Simulation summary

DFT-r2SCAN run on Co3GaPr3 (Cmcm, orthorhombic) (remark: 4f moments left out) finished: fractional change in magnetic moment per fractional change in volume = 1.42, modulus of hydrostatic compression = 65.9 GPa
r²SCAN+rVV10 run on TiN(001) on a SrO(001) substrate (remark: this method failed a lab check: a work of adhesion's change between two substrates) finished: interfacial cleavage energy = 0.76 J m⁻², work of adhesion W_ad (at most 2γ_metal) = 0.76 J m⁻², contact angle θ = 125 °
DFT-r2SCAN run on thallium pentaphosphide (Pmc21, orthorhombic) finished: mean atomic volume = 23.8 Å3/atom [experimental value: volume 22.60 Å³/atom (diffraction)]
r²SCAN+rVV10 with HSE06 band edges run on VO(PO4) (P4/n), V vacancy, in the growth that favours it most (remark: further charges may be stable) finished: charge-state -5 formation energy (E_F at the VB maximum) = 19.35 eV